Computed values

Formula, Symmetry, Case, Theory, Remark, Result, expt.
MgW₂Ir₃, "P4/mmm, no. 123", -, r2SCAN meta-GGA, -, shear modulus 148 GPa; Young's modulus 371 GPa; Poisson ratio 0.25; density 17.9 g/cm³; hydrostatic bulk modulus 244 GPa; universal anisotropy index 0.62, -
LaTi₂Ga₄, "I4/mmm, no. 139", -, r2SCAN meta-GGA, -, plasma frequency 2.45 eV; rms Fermi velocity 2.63 ×10⁵ m/s; resistivity times mean free path 24.8 ×10⁻¹⁶ Ω m²; lowest plasma frequency 2.32 eV; highest plasma frequency 2.70 eV; resistivity times mean free path along best axis 22.2 ×10⁻¹⁶ Ω m², -
Fm-3m Au(111) on P-43m Cu3VS4(110), -, -, r2SCAN+rVV10 with HSE06 band edges, this method failed a lab check: a barrier's change between two metals on one substrate, electron barrier 1.28 eV; hole barrier 0.723 eV, -
Cs₂Sr₂PBi, "P4mm, no. 99", +1.5% equibiaxial strain in (100), mBEEF, -, "energy relative to the unstrained cell 2.024 meV/atom; mean in-plane stress, positive in tension 0.540 GPa", -
CaAl₂SnO₆, "R3, no. 146", -, r2SCAN meta-GGA, -, formation energy -2.8 eV/atom, -
Ta₂IrSe₆, "C2/m, no. 12", -, r2SCAN+rVV10, -, shear modulus 22.7 GPa; Young's modulus 57.4 GPa; Poisson ratio 0.27; density 8.49 g/cm³; hydrostatic bulk modulus 33.8 GPa; universal anisotropy index 5.6, -
SiO₂-GeO₂-CaO glass (molar ratio 55:34:11), -, -, r2SCAN+rVV10, a learned potential made the glass, harmonic heat capacity (500 K) 0.787 J/(g K); harmonic heat capacity (600 K) 0.830 J/(g K), -
Fr₅CuO₂Te, "P4/mmm, no. 123", -, HSE06 hybrid DFT, -, theoretical least direct gap 1.50 eV; theoretical band gap with spin-orbit coupling 1.49 eV; theoretical least direct gap with spin-orbit coupling 1.51 eV, -
PtAu₄ (1 0 1) surface, "I4/m, no. 87", 3.4 Å thin film, BEEF-vdW, doubtful: it includes the strain energy of another functional's geometry, surface energy 1.0 J/m2, -
jamesonite (Pb₄FeSb₆S₁₄), -, -, HSEsol, in its own antiferromagnetic order, magnetic moment 0.0 μB/atom, -
FrRb₃Au₄, "R-3m, no. 166", -, HSE06 hybrid DFT, -, theoretical least direct gap 1.86 eV; theoretical band gap with spin-orbit coupling 0.52 eV; theoretical least direct gap with spin-orbit coupling 1.44 eV, -
4H-SiC with an amorphous PYO₄ overlayer, -, -, dielectric-dependent PBE0, a learned potential made the glass, theoretical insulator gap 8.07 eV, -
Hg₂Mg₃Se₃Te₂, "Cm, no. 8", -, HSE06 hybrid DFT, -, mean distance from the Mg site to its 4 nearest neighbours 2.674 Å, -
Ca3Au6Si2Ge4, Fmm2, -, r2SCAN meta-GGA, -, density of states within about 0.4 eV of the Fermi level 0.284 states/eV per atom, -
SrGa2PaI8, P2/m, -, r2SCAN+rVV10, -, energy above hull 74 meV/atom; cohesive energy 3.22 eV/atom; density 4.73 g/cm³; formation energy with spin-orbit coupling -0.999 eV/atom, -
Cs2Rb2HgSb2, R-3m, -, r2SCAN+rVV10 shifted to the HSE06 gap, -, theoretical onset above band gap 0.58 eV; onset of direct absorption at 10 per μm 2.21 eV; direct absorption at 589 nm 2.1 per μm; efficiency of an ideal solar cell 0.5 μm thick by direct absorption 17.2 %, -
CsKZrS3, C2/c, -, r2SCAN+rVV10, -, electron effective mass 2.20 m_e, -
Sr₂CaAl₇, "P-4m2, no. 115", -, r2SCAN meta-GGA, -, lattice constant a 4.549 Å; lattice constant c 11.88 Å; density 2.730 g/cm³; mean distance to the nearest neighbour 2.865 Å; mean distance from Ca to its 8 nearest neighbours 3.065 Å, -
SrNiSb, "P6₃/mmc, no. 194", -, r2SCAN+rVV10, -, formation energy -0.7 eV/atom, -
BaCa₇N₄, "P2₁/m, no. 11", -, r2SCAN+rVV10, -, formation energy -0.8 eV/atom, -
CaMg₂As₂, "P-3m1, no. 164", 300 K, r2SCAN meta-GGA, -, lattice thermal conductivity (a) 7.3 W/(m K); lattice thermal conductivity (b) 7.3 W/(m K); lattice thermal conductivity (c) 6.0 W/(m K), -
Zr₃Ge, "P4₂/n, no. 86", -, r2SCAN meta-GGA, -, vibrational free energy (50 K) 28 meV/atom; vibrational free energy (100 K) 25 meV/atom; vibrational free energy (200 K) 5 meV/atom; vibrational free energy (298 K) -26 meV/atom; vibrational free energy (600 K) -163 meV/atom; vibrational free energy (1000 K) -405 meV/atom, -
Ba₂LaCu₂VO₈, "P4/mmm, no. 123", -, r2SCAN meta-GGA, -, bulk modulus 136 GPa, -
BaSrZnWO6, F-43m, -, HSE06 hybrid DFT, -, theoretical least direct gap 4.58 eV; theoretical band gap with spin-orbit coupling 4.43 eV; theoretical least direct gap with spin-orbit coupling 4.57 eV, "BaSrZnWO6 (Fm-3m): band gap 3.5 eV (powder, 295 K, diffuse reflectance)"